| formula | space group | system | theory | result | observed |
|---|---|---|---|---|---|
| fluorite-type PtGa2 | Fm-3m | - | RPBE | average volume per atom 18.6 Å3/atom | volume 17.21 Å³/atom (diffraction) |
| LuZr2Be3B3 | P-6m2, hexagonal | - | r²SCAN | average volume per atom 12.2 Å3/atom | - |
| zinc-blende GaAs | - | under uniaxial strain of -1% in the [110] direction | GFN1-xTB (tight binding) | strain energy 0.610 meV/atom; uniaxial stress (+ tensile, − compressive) -0.811 GPa | - |
| LiBeBN2 | I-4m2, tetragonal | - | r²SCAN | net spin moment 0.00 Bohr magnetons per atom | - |
| WPt2 | Immm, orthorhombic | - | GGA-PBEsol | E_f -0.38 eV/atom | - |
| CrP2O6 | C2/m | - | r2SCAN+U | largest site-resolved magnetic moment 2.96 μ_B; magnetization 0.00 T; energy by which FM order is favored over the best competing order -223 meV per magnetic atom | - |
| AuAlS2 | R-3m, rhombohedral | - | HSE | theoretical band gap E_g 2.44 eV | - |
| Sn4Se5S3 | Cm, monoclinic | freestanding sheet, 1 monolayer | PBE+D3(BJ) | energy of cleavage 0.35 J m-2 | - |
| LiInSnO4 | Imma, orthorhombic | - | HSE | net spin moment 0.00 Bohr magnetons per atom | - |
| GaBAs2 | P-4m2, tetragonal | -2.4% (001) biaxial strain | GGA-PBEsol | Debye temperature from elastic constants 450.3 K | - |
| zinc-blende CdS | - | - | PBE0@PBE | theoretical band gap E_g 2.75 eV | band gap 2.4 eV (sphalerite) |
| MoO3·H2O | Cmc21, orthorhombic | nonmagnetic calculation | r2SCAN+rVV10 | average volume per atom 11.0 Å3/atom | - |
| HfZr3N4 | P4/mmm, tetragonal | - | WC | E_f -2.16 eV/atom | - |
| Cd4TeS3 | Cm, monoclinic | - | GGA-PBEsol | average bond length from S to its 4 closest atoms 2.553 Å; average bond length from Te to its 4 closest atoms 2.748 Å | - |
| Ni2GeSi (010) | Pmn21, orthorhombic | 5.3 Å slab | GGA-PBE | E_vac − E_F 4.67 eV | - |
| LiSi8 | Pmm2, orthorhombic | - | r²SCAN | average volume per atom 18.4 Å3/atom | - |
| Fe7Sb | Im-3m, cubic | - | r²SCAN | average volume per atom 12.9 Å3/atom | - |
| perovskite-type YRh3B | Pm-3m | - | GGA-PBEsol | average volume per atom 14.3 Å3/atom | volume 14.44 Å³/atom (diffraction) |
| shandite-type Ni3Pb2Se2 | - | - | GGA-PBE | net spin moment 0.00 Bohr magnetons per atom | - |
| MgMnAlH6 | F-43m | - | r²SCAN | density ρ 3.12 g/cm^3; energy above the convex hull of competing phases 15 meV/atom; cohesive energy per atom 2.66 eV/atom | - |
| La7Lu | P63/mmc | - | PBEsol, at 300 K with vibrations | atomic volume at 300 K with phonon contributions (PBEsol) 33.43 Å3/atom | - |
| CaLa2FeO6 | C2/m, monoclinic | - | r2SCAN+U | density ρ 5.83 g/cm^3; energy above the convex hull of competing phases 71 meV/atom | - |
| Li5Zr2 | R-3m, rhombohedral | - | r²SCAN | elastic constant C33 49.16 GPa; elastic constant C44 11.73 GPa; ν (Hill average) 0.275; speed of sound (longitudinal, polycrystalline) 4.038 km/s; v_t (polycrystal) 2.252 km/s; Debye temperature from elastic constants 274.7 K | - |
| Ca2MgTl3 | P4/mmm, tetragonal | wavelength: 250, thickness: 10 | GGA-PBE | plasma energy (minimum over polarisation directions) 5.85 eV; spectral reflectance at 250 nm 63 %; plasmonic FOM (−Re ε/Im ε) at 250 nm 1.50; lightness L* 81; a* 3; b* value -6 | - |